First-principles data

CaFe2O4-type strontium indium oxide, (001) plane strained biaxially by +1.6% / r2SCAN meta-GGA / computed Eg 2.43 eV; vs expt.: unstrained SrIn2O4 (tunnel structure, Pnma): band gap = 3.6 eV
PbMgPuO6 (space group P-31c, No. 163) / HSE06 hybrid DFT / computed Eg 0.00 eV
Tl2ZnSnBr6 (space group R-3, No. 148) / HSE06 hybrid DFT / computed Eg 2.35 eV
cubic rubidium hexabromotellurate(IV) / HSE06, corrected for spin-orbit coupling / computed Eg 2.57 eV; vs expt.: optical gap = 2.0 eV (300 K, diffuse reflectance)
HgInAsSe (space group R3m, No. 160), strained +1.12% in shear between [1-100] and [11-20] / HSE06 hybrid DFT / computed Eg 0.20 eV
Sn3TiS2Se3 (space group P3m1) / HSE06 hybrid DFT / computed Eg 0.00 eV
Pb3VN3 (space group Cmcm, No. 63) / HSE06 hybrid DFT / computed Eg 0.00 eV
Cs3Hg2F9 (space group P-3m1) / r2SCAN meta-GGA / computed Eg 0.20 eV
Rb4Tc6S13 (space group C2/c, No. 15) / r2SCAN meta-GGA / computed Eg 1.17 eV
Ta2Sn2S7Se (space group P3m1, No. 156), strained +1.5% in shear between [11-20] and [1-100] / HSE06 hybrid DFT / computed Eg 0.00 eV
Sc2SnSb (space group Cmcm, No. 63) / r2SCAN meta-GGA / computed Eg 0.00 eV
CsPu2Br6 (space group C2/m, No. 12) / HSE06 hybrid DFT / computed Eg 0.56 eV
SrC2 (space group C2/m) / HSE06 hybrid DFT / computed Eg 3.68 eV
TiTaMoAl (space group F-43m, No. 216) / HSE03 / computed Eg 0.00 eV
Mn3Ge2 (space group R-3m) / r2SCAN meta-GGA / computed Eg 0.00 eV
CoWO3F2 (space group Cmcm, No. 63) / r²SCAN+U / computed Eg 3.26 eV